First-principles data

Formula; Symmetry; Case; Functional; Remark; Cell volume per atom [Å³/atom]; observed
K3Na3ZnF8; R-3m, #166; -; r²SCAN; -; 15.6; -
Ba3MgTaNbO9; P3m1, #156; -; r²SCAN; -; 13.7; -
rock-salt LiCl; -; -; r²SCAN; -; 16.7; volume 17.00 Å³/atom (diffraction)
CsKZn2As2; P-3m1, #164; -; r²SCAN; -; 28.4; -
Hg8Zn7CrO16; R-3m, #166; -; r2SCANh; -; 13.2; -
Na4GaIr3S8; R-3m, #166; -; r²SCAN; -; 18.0; -
C8H20O4P2Se5; P-1, #2; -; r2SCAN+rVV10; -; 12.0; -
BaSrHf3O8; Cm, #8; -; r2SCAN+D3(BJ); -; 15.6; -
Cs2Ba3Cu2Sb2S10; C2/m, #12; -; r2SCAN+rVV10; -; 26.3; -
Sc2Pt3Al; R-3m, #166; -; r²SCAN; -; 16.9; -
CaLa2Y; R-3m, #166; -; r²SCAN; -; 38.0; -
Li2WO4; R-3, #148; -; PBEsol; -; 13.6; volume 13.61 Å³/atom (diffraction)
Sr6CaSn3N2; Cmmm; -; r²SCAN; -; 28.4; -
Na4U3S8; R-3m, #166; -; r2SCAN+rVV10; -; 26.2; -
Ag5InF8; C2/m; -; PET-MAD-S 1.6 (machine-learned potential); doubtful: it relaxed to a cell whose proportions differ from the given one's by over 8%; 15.6; -
Cs2LiCrF6; P-3m1, #164; -; PBE0-1/3; -; 17.4; -
Ca2LaUO6; Pc, #7; -; r2SCAN+U; -; 14.9; -
Ta2NbC3; Cmcm, #63; -; r²SCAN; -; 11.2; -
Nb2AuC; R-3m, #166; -; r2SCAN+D3(BJ)-ATM+SOC; -; 14.9; -
Mo2CrMn3; R-3m, #166; (0001)-plane biaxial strain: +0.5%; BLYP; -; 13.0; -
Ca2ScGaS5; Cmc21, #36; -; r²SCAN; -; 21.1; -
Ag2MgSnSe4; I-4, #82; -; r²SCAN; -; 27.4; -
CsNaNb2O6; Pm, #6; -; r²SCAN; -; 15.4; -
C16H14AuI3N2S4; P21/m, #11; -; r2SCAN+rVV10; -; 13.7; -
Y10Ge3As3; P-62m, #189; -; r²SCAN; -; 24.6; -
Cs5AgF; C2/c, #15; -; r²SCAN; -; 81.2; -
In4AlP3Sb2; Imm2, #44; at 8 gigapascals; HSE06; -; 25.2; -
Ba2Cu2Te2Se; C2/m; -; HSE06; -; 33.3; -
GeO2; I-42d, #122; -; r²SCAN; -; 16.0; GeO2 (P42/mnm): volume 9.23 Å³/atom (diffraction)
K3InBr4; I4/mmm, #139; (001)-plane biaxial strain: +2.4%; PBEsol; -; 36.3; -
Ga3Al2AsSb4; Imm2, #44; -; r²SCAN; -; 27.8; -
In4Al2NAs5; P3m1; at 3 GPa; PBEsol; -; 23.0; -